Calculated properties

At the r²SCAN level, β-magnesium arsenide (Mg3As2) shows an entropy of lattice vibrations at 50 K of 13.5 J/(mol K), an entropy of lattice vibrations at 100 K of 49.0 J/(mol K), an entropy of lattice vibrations at 200 K of 111.5 J/(mol K), an entropy of lattice vibrations at 298 K of 156.0 J/(mol K), an entropy of lattice vibrations at 600 K of 239.5 J/(mol K) and an entropy of lattice vibrations at 1000 K of 302.5 J/(mol K).

According to r²SCAN, amorphous Ta51Cu27N22 (remark: a learned potential made the glass) has a DOS at the Fermi level of 0.45 per eV per atom and a bare linear-in-T coefficient of the electronic specific heat of 1.3 ×10⁻⁴ k_B/K per atom.

At the PBEsol+DMFT level, Nb8Co (I4/mmm) shows an electronic specific-heat coefficient γ of 21.753 mJ/(mol K²).

According to PBEsol+DMFT, TiCo2Al (Imm2) has an electronic specific-heat coefficient γ of 6.928 mJ/(mol K²).

According to r²SCAN+rVV10, a-Si31P2O67 (remark: a learned potential made the glass) has a vibrational entropy at room temperature of 1.68 k_B per atom and a zero point energy E_ZP of 105 meV atom⁻¹.

When ZrS2 (P-3m1) is measured, the density is 3.82 g/cm³ (hexagonal, theoretical density), the bulk modulus is 32.7 GPa (powder, synchrotron XRD without pressure medium) and the heat capacity is 68.8 J/(mol K) (298 K). According to r²SCAN+rVV10, 1T-zirconium disulfide (ZrS2) has a ρ(300 K) of 3.71 g/cc, a bulk modulus K_0 in the static approximation of 29 GPa, a B(0 K) of 28 GPa, a B(300 K) of 25 GPa, an isobaric heat capacity at room temperature of 68.1 J/(mol K) and a specific heat (300 K) of 0.438 kJ/(kg K).

According to r²SCAN, La2NiPdP2 (P-6m2) has a hull distance of 26 meV atom⁻¹, a cohesive energy E_c of 5.23 eV atom⁻¹, a DOS at the Fermi level of 0.27 per eV per atom, a γ_band of 3.84 mJ/(mol K²) and a ρ_calc of 6.91 g/cc.

According to PBEsol+DMFT, SrCuTeO6 (P-31c) has an electronic specific-heat coefficient γ of 13.374 mJ/(mol K²).

At the r²SCAN level, V2FeNi (P4/mmm) shows a hull distance of 119 meV atom⁻¹, a cohesive energy E_c of 4.71 eV atom⁻¹, a DOS at the Fermi level of 1.01 per eV per atom, a γ_band of 9.52 mJ/(mol K²) and a ρ_calc of 7.21 g/cc.

At the PET-OMAD-S (machine-learned potential) level, TaRhNi2 (P4/mmm) shows a wavenumber of the lowest-lying optical phonon at the Brillouin zone centre (negative if imaginary) of 127.1 cm-1, a mean linear expansion coefficient α at room temperature of 9.976 ×10⁻⁶ K⁻¹, a macroscopic Grüneisen parameter at room temperature of 2.245, a heat capacity C_p at room temperature of 95.72 J/(mol K) and an entropy at 298.15 K of 125.12 J/(mol K).

When HfP2 (Pnma) is measured, the density is 8.165 g/cm³ (X-ray). At the r²SCAN level, hafnium diphosphide (HfP2) (I4/mcm) shows a hull distance of 0.0 meV atom⁻¹, a cohesive energy E_c of 5.40 eV atom⁻¹, a DOS at the Fermi level of 0.13 per eV per atom, a γ_band of 0.93 mJ/(mol K²), a ρ_calc of 7.81 g/cc and a formation enthalpy with spin-orbit coupling of -1.015 eV atom⁻¹.

According to PBEsol+DMFT, a (100) film of IrNi4 (about 8 Å thick ({310} on the underlying cubic axes)) has an electronic specific-heat coefficient γ of 55.50 mJ/(mol K²).

According to r²SCAN, Lu3BC3 (Cmcm) has a hull distance of 0.0 meV atom⁻¹, a cohesive energy E_c of 6.64 eV atom⁻¹, a DOS at the Fermi level of 0.11 per eV per atom, a γ_band of 1.75 mJ/(mol K²) and a ρ_calc of 9.81 g/cc.

According to PBEsol+DMFT, TiNbAlC (P-3m1) has an electronic specific-heat coefficient γ of 2.892 mJ/(mol K²).

According to r²SCAN, La2BiO5 (P21/c) has a hull distance of 82 meV atom⁻¹, a cohesive energy E_c of 5.77 eV atom⁻¹, a DOS at the Fermi level of 0.06 per eV per atom, a γ_band of 1.04 mJ/(mol K²), a ρ_calc of 7.31 g/cc and a formation enthalpy with spin-orbit coupling of -2.671 eV atom⁻¹.

According to r²SCAN, PdAu5Zn8 (I-4) has a hull distance of 84 meV atom⁻¹, a cohesive energy E_c of 2.55 eV atom⁻¹, a DOS at the Fermi level of 0.29 per eV per atom, a γ_band of 9.7 mJ/(mol K²), a ρ_calc of 11.86 g/cc and a formation enthalpy with spin-orbit coupling of -0.194 eV atom⁻¹.

At the r²SCAN level, Li4PaHf3S8 (R-3m) shows a hull distance of 50 meV atom⁻¹, a cohesive energy E_c of 5.15 eV atom⁻¹, a DOS at the Fermi level of 0.29 per eV per atom, a γ_band of 10.9 mJ/(mol K²), a ρ_calc of 6.05 g/cc and a formation enthalpy with spin-orbit coupling of -1.682 eV atom⁻¹.

According to r²SCAN, La4YS5 (I4/m) has a hull distance of 17 meV atom⁻¹, a cohesive energy E_c of 5.85 eV atom⁻¹, a DOS at the Fermi level of 0.56 per eV per atom, a γ_band of 13.1 mJ/(mol K²) and a ρ_calc of 5.42 g/cc.

According to PBEsol+DMFT, B2 iron monoaluminide (FeAl) (+1.6% biaxial strain parallel to (111)) has an electronic specific-heat coefficient γ of 11.796 mJ/(mol K²).

According to r²SCAN+rVV10, UO2(H2PO2)2·H2O (P21/c) has an entropy of lattice vibrations at 50 K of 35 J/(mol K), an entropy of lattice vibrations at 100 K of 91 J/(mol K), an entropy of lattice vibrations at 200 K of 189 J/(mol K), an entropy of lattice vibrations at 298 K of 266 J/(mol K), an entropy of lattice vibrations at 600 K of 445 J/(mol K) and an entropy of lattice vibrations at 1000 K of 608 J/(mol K).

At the r²SCAN level, pyrite platinum diphosphide (PtP2) shows an entropy of lattice vibrations at 50 K of 3.0 J/(mol K), an entropy of lattice vibrations at 100 K of 14.1 J/(mol K), an entropy of lattice vibrations at 200 K of 40.2 J/(mol K), an entropy of lattice vibrations at 298 K of 62.7 J/(mol K), an entropy of lattice vibrations at 600 K of 109.8 J/(mol K) and an entropy of lattice vibrations at 1000 K of 146.7 J/(mol K).

According to r²SCAN, quasi-harmonic to first order, at constant pressure, with the electrons' part, if any, Ta4Os2C (Fd-3m) has a r2SCAN isobaric heat capacity at room temperature of 163.1 J/(mol K).

At the r²SCAN level, YNbN2 (P63/mmc) shows an entropy of lattice vibrations at 50 K of 2.0 J/(mol K), an entropy of lattice vibrations at 100 K of 12.4 J/(mol K), an entropy of lattice vibrations at 200 K of 40.8 J/(mol K), an entropy of lattice vibrations at 298 K of 67.6 J/(mol K), an entropy of lattice vibrations at 600 K of 127.2 J/(mol K) and an entropy of lattice vibrations at 1000 K of 175.6 J/(mol K).

According to PBEsol+DMFT, In3NbTe2 (I4/mmm) has an electronic specific-heat coefficient γ of 19.818 mJ/(mol K²).